Simulation summary

According to HISS, Fe2Co4NiPtB4 in Amm2, No. 38 has a calculated E_gap of 0.00 eV.
At the HSE06 level, Sc2HfN2 in R-3m, No. 166 shows a calculated E_gap of 0.00 eV.
At the r2SCAN-L level, Sn3AsTe2 in I4/mmm, No. 139 shows a calculated E_gap of 0.00 eV.
According to rVV10, ZrHfSe4 in C2/m has a calculated E_gap of 0.30 eV.
According to MGGAC, MnFe in Pm-3m has a calculated E_gap of 0.00 eV.
According to HSE06, Ba3CaBi2O9 in Immm, No. 71 has a calculated E_gap of 1.88 eV.
According to HSE06, Rb3AuTe2 in R-3c has a calculated E_gap of 2.90 eV.
According to HSE06, K3Cu2F9 in R-3c has a calculated E_gap of 3.92 eV.
At the r2SCAN+rVV10 level, Na2PaPuSe4 in P2/m, No. 10 shows a calculated E_gap of 0.00 eV.
According to HSE06, CdAt2 in R-3m has a calculated E_gap of 2.12 eV.
At the evGW0 level, tetragonal TlS in I4/mcm, No. 140 (on the r2SCAN+rVV10 structure) shows a calculated E_gap of 1.47 eV. As measured, TlS (I4/mcm) has a band gap of 0.96 eV (single crystal, thermal gap from intrinsic conductivity normal to the cleavage plane).
At the DD-r2SCANH with spin-orbit coupling level, YS2 in C2/m, No. 12 shows a calculated E_gap of 3.21 eV.
At the r2SCAN+D4 level, Ga3AlN3Sb in Cm, No. 8 shows a calculated E_gap of 0.00 eV.
At the HSE06 level, GaAl2P2Sb in I-4m2, No. 119 shows a calculated E_gap of 1.63 eV.
According to r2SCAN+U, CaCu3GeTc3O12 in R-3, No. 148 has a calculated E_gap of 0.98 eV.
According to HSE06, Zn2BeCd3Se6 in P3m1 has a calculated E_gap of 1.75 eV.